Cl4NbORb (C2, no. 5) by r²SCAN+rVV10 (remark: without LO-TO splitting) -> highest phonon wavenumber at q = 0 (without LO–TO splitting) 752 cm^-1
Ga2O3 (P2_1, no. 4) by r2SCAN meta-GGA (remark: without LO-TO splitting) -> highest phonon wavenumber at q = 0 (without LO–TO splitting) 776 cm^-1 [measured: Ga2O3 (β, C2/m): highest zone-centre phonon 772 cm⁻¹ (298 K, Ag(10), highest Raman-active mode)]
γ-AlTi, at 8 GPa by DFT-LDA (remark: without LO-TO splitting) -> highest phonon wavenumber at q = 0 (without LO–TO splitting) 353 cm^-1
antifluorite Rb2Te (Fm-3m, no. 225) by PET-OMAD-S (machine-learned potential) (remark: without LO-TO splitting) -> highest phonon wavenumber at q = 0 (without LO–TO splitting) 83 cm^-1
K2PdF4 (P4/mmm) by PET-MAD-S 1.6 (machine-learned potential) (remark: without LO-TO splitting) -> highest phonon wavenumber at q = 0 (without LO–TO splitting) 524 cm^-1
Be2Br6Sr (C2/m, no. 12) by r2SCAN meta-GGA (remark: without LO-TO splitting) -> highest phonon wavenumber at q = 0 (without LO–TO splitting) 572 cm^-1
LiORb (P4/nmm, no. 129) by DFT-LDA (remark: without LO-TO splitting) -> highest phonon wavenumber at q = 0 (without LO–TO splitting) 580 cm^-1
ordered Mg0.5Zn0.5Se (R-3m, no. 166) by DFT (PBE) (remark: without LO-TO splitting) -> highest phonon wavenumber at q = 0 (without LO–TO splitting) 261 cm^-1
rock-salt ILi, +2% uniaxial strain along [001] by DFT (PBE) (remark: without LO-TO splitting) -> highest phonon wavenumber at q = 0 (without LO–TO splitting) 120 cm^-1 [measured: ILi (Fm-3m): highest zone-centre phonon 144 cm⁻¹ (film, far-infrared transmission)]
Cl6Cs2Ti (Fm-3m, no. 225) by DFT (PBEsol) (remark: without LO-TO splitting) -> highest phonon wavenumber at q = 0 (without LO–TO splitting) 326 cm^-1
Mo3Nb (P4/mmm, no. 123) by r2SCAN meta-GGA (remark: without LO-TO splitting) -> highest phonon wavenumber at q = 0 (without LO–TO splitting) 271 cm^-1
LiPd2Si (Fm-3m, no. 225) by DFT (PBEsol) (remark: doubtful; without LO-TO splitting) -> highest phonon wavenumber at q = 0 (without LO–TO splitting) 447 cm^-1
MgGeN2 (P3m1) by PET-OMAD-S (machine-learned potential) (remark: without LO-TO splitting) -> highest phonon wavenumber at q = 0 (without LO–TO splitting) 816 cm^-1
GaMg3N3 (R3m, no. 160) by r2SCAN meta-GGA (remark: without LO-TO splitting) -> highest phonon wavenumber at q = 0 (without LO–TO splitting) 703 cm^-1
GeN2Zn (R3m, no. 160) by optB88-vdW (remark: without LO-TO splitting) -> highest phonon wavenumber at q = 0 (without LO–TO splitting) 719 cm^-1 [measured: GeN2Zn (Pna21): highest zone-centre phonon 785.9 cm⁻¹ (single crystal, polarized micro-Raman)]
IrPSi (Pmn2_1, no. 31) by r2SCAN meta-GGA (remark: without LO-TO splitting) -> highest phonon wavenumber at q = 0 (without LO–TO splitting) 508 cm^-1